{"compound": "AgBiO4Zn", "space_group": "Imma, #74", "method": "HSE06 with spin–orbit coupling", "undoped Seebeck coefficient at 300 K [μV K⁻¹]": -510, "undoped Seebeck coefficient at 600 K [μV K⁻¹]": -258, "undoped Seebeck coefficient at 900 K [μV K⁻¹]": -188}
{"compound": "Co2MnY2", "space_group": "Immm, #71", "method": "DFT-r2SCAN", "B_0 [GPa]": 82}
{"compound": "Ca2N2Zn", "space_group": "I4/mmm, #139", "method": "HSE06 with spin–orbit coupling", "undoped Seebeck coefficient at 900 K [μV K⁻¹]": 34}
{"compound": "HgP2Sr2", "space_group": "Cmc21, #36", "method": "DFT-PBEsol", "formation energy per atom [eV/atom]": -0.9}
{"compound": "MgInAlTe4", "space_group": "I-4", "method": "r2SCAN+rVV10", "mean on-site force constant Φ_ii of Mg [N/m]": 77, "mean on-site force constant Φ_ii of In [N/m]": 116, "mean on-site force constant Φ_ii of Al [N/m]": 136, "mean on-site force constant Φ_ii of Te [N/m]": 101}
{"compound": "AsPd2Se", "space_group": "P21/c, #14", "system": "(001)-oriented surface, thickness t = 5.7 Å", "method": "DFT-r2SCAN", "work function [eV]": 5.0}
{"compound": "Al2O7Si2", "space_group": "C2/m, #12", "method": "DFT-r2SCAN", "max. Γ phonon freq. (computed cell) [cm⁻¹]": 1276}
{"compound": "amorphous SiN1.333", "system": "Zn_Si defect, averaged over sites, E_F = E_VBM, μ_Zn from hcp Zn and μ_Si from elemental Si", "method": "DFT-r2SCAN", "remark": "the same calculation in HSE06 failed its lab check in oxides; a learned potential made the glass", "formation energy E^f[X^q] at q = 0 [eV]": 4.98, "formation energy E^f[X^q] at q = -1 [eV]": 5.07, "formation energy E^f[X^q] at q = -2 [eV]": 5.72}
{"compound": "amorphous As30Te56Se14", "method": "r2SCAN+rVV10", "remark": "a learned potential made the glass", "mass density [g/cm3]": 5.32}
{"compound": "La2O2Sc4Sn3", "space_group": "I4/mmm, #139", "method": "DFT-r2SCAN", "ω_p [eV]": 1.79, "√⟨v_F²⟩ [×10⁵ m/s]": 2.93, "ρλ [×10⁻¹⁶ Ω m²]": 48.2, "lowest plasma frequency ω_p [eV]": 1.16, "maximum plasma energy ħω_p [eV]": 2.03, "electrical resistivity times electron mean free path (ρ·λ) for transport along the best axis [×10⁻¹⁶ Ω m²]": 38.1}
{"compound": "ordered Sc0.5In0.25Al0.25N", "space_group": "P2/m, #10", "method": "PET-OMAD-S (machine-learned potential)", "shear modulus (VRH average) [GPa]": 120.6, "modulus of elasticity (Hill average) [GPa]": 302.9, "ν_VRH": 0.256, "isotropic aggregate V_P [km s⁻¹]": 8.168, "isotropic aggregate V_S [km s⁻¹]": 4.679, "Debye characteristic temperature from elastic data [K]": 699.2}
{"compound": "I6TeTl2", "space_group": "P21/c, #14", "system": "based on the r²SCAN-rVV10 crystal structure", "method": "LC-ωPBE", "theoretical smallest valence-to-conduction band separation at the same k-point [eV]": 6.10, "expt.": "optical gap = 1.47 eV (optical)"}
{"compound": "InRhTi", "space_group": "P-62m, #189", "method": "DFT-r2SCAN", "PDOS(E_F) of titanium 3d orbitals per eV per atom of Ti": 0.64, "PDOS(E_F) of rhodium 4d orbitals per eV per atom of Rh": 0.16, "PDOS(E_F) of indium 5s orbitals per eV per atom of In": 0.007, "PDOS(E_F) of indium 5p orbitals per eV per atom of In": 0.19}
{"compound": "K2O12Pu3Zn", "space_group": "P-1, #2", "method": "r2SCAN+U", "V_zz(K) [×10²¹ V/m²]": -0.29, "asymmetry parameter of the electric field gradient at K": 0.95, "unsigned quadrupole coupling constant (QCC) of K [MHz]": 0.418, "highest NQR transition frequency for K [MHz]": 0.239, "V_zz(Zn) [×10²¹ V/m²]": 2.84, "asymmetry parameter of the electric field gradient at Zn": 0.48}
{"compound": "ordered CuGa0.75Al0.25O2", "space_group": "P2/m, #10", "system": "Pb_Cu defect (site 1 of 2), 1 in every 8 substituted", "method": "DFT-r2SCAN", "a [Å]": 5.099, "lattice constant b [Å]": 2.937, "unit cell dimension c [Å]": 11.71, "average distance from the dopant site to its 2 nearest neighbors [Å]": 2.230, "change in average atomic volume [%]": 3.019}
{"compound": "H8Mg5O9", "space_group": "P-3m1, #164", "method": "DFT-HSE06", "theoretical smallest valence-to-conduction band separation at the same k-point [eV]": 5.83}
{"compound": "Au(111) on AlF3(01−12) (rhombohedral trifluoride structure)", "method": "r2SCAN+rVV10 with HSE06 band edges", "n-type Schottky barrier height [eV]": 2.33}
{"compound": "BaMgSn2Te4", "space_group": "P2/m, #10", "method": "DFT-PBEsol", "lowest ω_opt(Γ) (< 0 if imaginary) [cm⁻¹]": -26.29}
{"compound": "C6H4FeN3O4S", "space_group": "P-1, #2", "method": "r2SCAN+rVV10", "magnetic moment per atom [μB/atom]": 0.0}
{"compound": "tetragonal Al2S3", "system": "(110)-oriented surface, a half-occupied layer of Al termination above Al3S6, from the bulk band edges", "method": "DFT-r2SCAN", "surface ionisation energy [eV]": 6.2}
{"compound": "N8Si6Sr", "space_group": "Imm2, #44", "system": "V_Si defect, Wyckoff 4d, x = 0, y = 0.37, z = 0.49", "method": "r2SCAN with HSE06 band edges", "number of unpaired electrons in the -4 charge state": 0.00}
{"compound": "MgO3V", "space_group": "Cmcm, #63", "system": "(101)-oriented surface, MgO3V termination above MgO3V", "method": "r2SCAN+U", "Δz of surface Mg (positive away from the slab center) [Å]": -0.05, "Δz of surface V (positive away from the slab center) [Å]": -0.11}
{"compound": "cubic O2Zn", "system": "Fe_Zn defect, x_Fe = 25%", "method": "DFT-r2SCAN", "theoretical HOMO-LUMO energy gap ΔE_HL [eV]": 0.000}
{"compound": "Cl6MgNaPd", "space_group": "C2/c, #15", "method": "DFT-r2SCAN", "mean Na Bader volume [Å3]": 9.7, "mean Mg Bader volume [Å3]": 5.5, "mean Pd Bader volume [Å3]": 13.9, "mean Cl Bader volume [Å3]": 30.4}
{"compound": "Ba6Cl2O12PtRu2", "space_group": "P-3m1, #164", "system": "(10-10)-oriented surface, Ba3OCl termination above O", "method": "DFT-r2SCAN", "energy of filled surface states above the top of the valence band [eV]": 0.21, "directionally averaged tensile surface stress [N/m]": 0.7}
{"compound": "LaWB4", "space_group": "Pbam", "method": "DFT-r2SCAN", "effective mass of holes in the c direction [m₀]": 0.23, "m_h* (∥ a) [m₀]": 0.61, "m_h* along b [m₀]": 7.4}
{"compound": "AlCrF6", "space_group": "Fm-3m, #225", "method": "MACE-MPA-0 (machine-learned potential)", "lowest ω_opt(Γ) (< 0 if imaginary) [cm⁻¹]": -47.63}
{"compound": "Al2La2Mg", "space_group": "P4/mbm, #127", "method": "DFT-r2SCAN", "interband contribution to ε_2 at 0.5 eV": 65, "interband contribution to ε_2 at 0.75 eV": 40, "interband contribution to ε_2 at 1 eV": 30, "interband contribution to ε_2 at 1.25 eV": 26, "interband contribution to ε_2 at 1.5 eV": 23, "interband contribution to ε_2 at 2 eV": 19}
{"compound": "Pt (001) in contact with ZnF2 (110)", "method": "r2SCAN+rVV10", "remark": "this method failed a lab check: a work of adhesion's change between two substrates", "ideal work of separation (W_sep) [J/m2]": 0.69, "work of adhesion (capped at twice the metal surface energy) [J/m2]": 0.69, "wetting angle [°]": 137}
{"compound": "ordered Ba0.5Sr0.5Ag2GeSi", "space_group": "Amm2, #38", "system": "(001)-plane biaxial strain: +3%", "method": "DFT-PBEsol", "lowest ω_opt(Γ) (< 0 if imaginary) [cm⁻¹]": 41.03}
{"compound": "CaHf2O8W", "space_group": "Cmmm, #65", "method": "DFT-r2SCAN", "electron Fröhlich coupling constant": 2.75, "polaron binding energy E_pol (electron) [meV]": 218, "e⁻ polaron eff. mass [m₀]": 2.0, "hole Fröhlich coupling constant": 4.09, "polaron binding energy for holes [meV]": 332, "polaronic hole mass [m₀]": 6.9}
{"compound": "CaZrGeO5", "space_group": "P-1", "system": "(110) surface, ending in 2 O over O, from the bulk band edges", "method": "DFT-HSE06", "CBM depth below vacuum [eV]": 2.5}